Computed values

InSbTe2 (P2_1/m) by r²SCAN+rVV10 -> perceptual lightness L* 85, a* value 2, b* 1, colour coordinate C* (CIELAB) 2
Cu6V2S4TeSe3 (Cm), ε_biax = +1% in the (001) plane, all other strains zero by hybrid DFT (HSE06) -> calculated band-gap energy 1.65 eV
NaCuCdS2 (P3m1) by DFT (r2SCAN) -> average Bader volume per Na atom 9.1 Å3, average Bader volume per Cu atom 16.0 Å3, average Bader volume per Cd atom 19.2 Å3, average Bader volume per S atom 27.9 Å3
amorphous GeTe4 by r²SCAN+rVV10 (remark: a learned potential made the glass) -> harmonic specific heat at 500 K 0.212 J g⁻¹ K⁻¹, harmonic specific heat at 600 K 0.212 J g⁻¹ K⁻¹
SrY3Se4 (Cmmm) by r²SCAN+rVV10 -> average Bader volume per Sr atom 17.9 Å3, average Bader volume per Y atom 16.5 Å3, average Bader volume per Se atom 33.0 Å3
Fm-3m VN(100) on I4/mcm CuAl2(101) by r²SCAN+rVV10 -> work of separation W_sep 1.68 J/m², shortest interfacial contact distance 1.90 Å, work function difference (VN minus CuAl2) -1.04 eV
Zr2MoGe2 (P4/mbm), (101) surface, 9.9 Å film by DFT (LDA) -> DOS near EF (about ±0.2 eV) 0.659 states/eV per atom
Mg2InVN4 (Pmn2_1), electrons in the conduction band by r²SCAN+SOC -> Seebeck coefficient (1e+18 cm⁻³ doping, 300 K) -754 μV/K, Seebeck coefficient (1e+19 cm⁻³ doping, 300 K) -555 μV/K, Seebeck coefficient (1e+20 cm⁻³ doping, 300 K) -357 μV/K, Seebeck coefficient (1e+21 cm⁻³ doping, 300 K) -164 μV/K
HfMo (Imma) by DFT (r2SCAN) -> perceptual lightness L* 76, a* value 0.00, b* -3, colour coordinate C* (CIELAB) 3
Tl2MnCl5Br (I4mm) by PBEsol+DMFT -> largest long-lived d-shell local moment in the paramagnetic state 3.239 μB, largest unscreened (instantaneous) d-shell local moment 3.450 μB
zinc-blende BAs, uniaxial strain ∥ [001]: +3% by hybrid DFT (HSE06) -> calculated band-gap energy 1.56 eV; vs lab value: unstrained BAs (zincblende, F-43m): band gap 1.83 eV (single crystal, UV-Vis transmission)
FeSi-type CrGe by DFT (r2SCAN) (remark: doubtful) -> lowest zone-centre optic mode frequency (negative when imaginary) 119.7 cm⁻¹
SrCaCr2O8 (I-4m2) by DFT (PBEsol) (remark: without LO-TO splitting) -> maximum zone-center phonon frequency (no LO-TO splitting) 930 cm⁻¹
Cs4Hg3Zn3Si2Se12 (C2/c) by hybrid DFT (HSE06) -> calculated band-gap energy 2.24 eV
SrMg2Bi2 (P-3m1) by HSE06+SOC -> intrinsic Seebeck coefficient at 300 K with DOS scattering -820 μV/K, intrinsic Seebeck coefficient at 600 K with DOS scattering -422 μV/K, intrinsic Seebeck coefficient at 900 K with DOS scattering -255 μV/K
Nb2O2F3 (C2/c) by DFT (r2SCAN) -> niobium electric field gradient (Vzz) -4.80 ×10²¹ V/m², (Vxx − Vyy)/Vzz at the Nb site 0.93, magnitude of the Nb quadrupole coupling constant 37.1 MHz, highest nuclear quadrupole resonance frequency of niobium 5.73 MHz, oxygen electric field gradient (Vzz) 1.43 ×10²¹ V/m², (Vxx − Vyy)/Vzz at the O site 0.48
Pt2Si/GaAs(100) by r²SCAN with HSE06 band edges (remark: this method failed a lab check: a barrier's change between two contacts on one III–V crystal; this method failed a lab check: a barrier's change between two nitrides or other such compounds on Si or Ge) -> ΦBn 0.93 eV, ΦBp 0.30 eV
In4SiS8 (F-43m) by DFT (r2SCAN) -> ρ 4.25 g/cm3, cohesion energy 3.52 eV/atom
NaMnCl5 (C2/c) by r²SCAN+U+rVV10 -> Mn atomic magnetic moment μ(Mn) 3.34 μB
K2ICl (R-3m) by r²SCAN+rVV10 -> formation enthalpy -1.97 eV/atom
Li3Ni3FeO8 (P-1) by r²SCAN+U -> ⟨q_Bader⟩(Li) 0.91 e, ⟨q_Bader⟩(Ni) 1.46 e, ⟨q_Bader⟩(Fe) 1.90 e, ⟨q_Bader⟩(O) -1.13 e
CH4N2O (Pnma), at a pressure of 6 GPa by DFT (LDA) -> average volume per atom 6.2 A^3/atom
SrPt4Bi (F-43m) by DFT (r2SCAN) -> occupation n_5d per Pt atom 9.1, EF-referenced center of mass of the occupied Pt 5d partial DOS -3.10 eV, occupation n_6s per Bi atom 1.9, EF-referenced center of mass of the occupied Bi 6s partial DOS -11.17 eV, occupation n_6p per Bi atom 3.1, EF-referenced center of mass of the occupied Bi 6p partial DOS -3.80 eV
tetragonal SrS2(001)/tetragonal Ca4As2O(001) by r²SCAN+rVV10 -> work of separation W_sep 1.02 J/m², shortest interfacial contact distance 2.36 Å, potential step due to the interface dipole 1.27 eV
Cs4(OH)I3 (P4mm) by hybrid DFT (HSE06) -> calculated band-gap energy 4.32 eV
Pd4CuSn (C2/m) by DFT (r2SCAN) -> occupation n_4d per Pd atom 9.4, EF-referenced center of mass of the occupied Pd 4d partial DOS -2.76 eV, occupation n_3d per Cu atom 9.8, EF-referenced center of mass of the occupied Cu 3d partial DOS -2.41 eV, occupation n_5s per Sn atom 1.3, EF-referenced center of mass of the occupied Sn 5s partial DOS -8.26 eV
a-Si–Ge–O (23 at.% Si, 10.3 at.% Ge and 66.7 at.% O) by r²SCAN+rVV10 (remark: a learned potential made the glass) -> mass density 2.696 g/cm3, modulus of elasticity 58.840 GPa, mean cation coordination number 4.010, bond length averaged over all bonds 1.660 Å, ΔE_form -2.579 eV/atom
ordered MgSe0.5Te0.5 (I-42d) by BEEF-vdW -> calculated band-gap energy 2.34 eV
Cd3Mn2Te5 (I-4m2), evaluated at temperature T = 300 K by r²SCAN+rVV10 -> 50% thermal conductivity accumulation frequency at 100 nm grain size 32 cm⁻¹, 90% thermal conductivity accumulation frequency at 100 nm grain size 87 cm⁻¹
(NH4)2MnCl6 (I4/m) by r²SCAN+U+rVV10 shifted to the HSE06 gap -> calculated optical absorption onset relative to Eg 0.49 eV, direct absorption onset at α = 10 μm⁻¹ 2.64 eV, α at 589 nm (direct transitions only) 0.16 per μm, limiting efficiency of a 0.5-micrometre-thick solar cell based on the direct absorption spectrum 13.5 %
NaGa4I5 (I4/m) by r²SCAN+rVV10 -> in-plane (ab) electron effective mass 0.40 m0, electron m* (∥ c) 0.26 m0
a-Si–Al–Ge–B–O (14.2 at.% Si, 8.9 at.% Al, 7.8 at.% Ge, 4.6 at.% B and 64.4 at.% O) by r²SCAN+rVV10 (remark: a learned potential made the glass) -> mass density 2.678 g/cm3, modulus of elasticity 60.625 GPa, mean cation coordination number 3.909, bond length averaged over all bonds 1.661 Å, ΔE_form -2.632 eV/atom